Reported measurements

Na2SnC4O8 (C2/c, 60 atoms per cell, diffraction) by measurement -> unit cell volume 764 Å³, or 12.73 Å³ per atom
Sc2Fe3Si (Mg2Cu3Si type, P63/mmc, Z = 2, X-ray diffraction) by measurement -> unit cell volume 172.3 Å³, or 14.36 Å³ per atom
MnNi3 (alloy, Pm-3m, Z = 1, Room-temperature XRD) by measurement -> unit cell volume 46.09 Å³, or 11.52 Å³ per atom
Li2B4O7 (I41cd, 104 atoms per cell, single crystal) by measurement -> unit cell volume 923.2 Å³, or 8.88 Å³ per atom
V (Im-3m, 2 atoms per cell, diffraction) by measurement -> unit cell volume 27.88 Å³, or 13.94 Å³ per atom
MoSi2 (tetragonal, I4/mmm, 6 atoms per cell) by measurement -> unit cell volume 80.69 Å³, or 13.45 Å³ per atom
As2O3 (P21/c, Z = 4, 100 K, diffraction) by measurement -> unit cell volume 325 Å³, or 16.25 Å³ per atom
Tl5Te3 (tetragonal, I4/mcm, Z = 4) by measurement -> unit cell volume 1003 Å³, or 31.35 Å³ per atom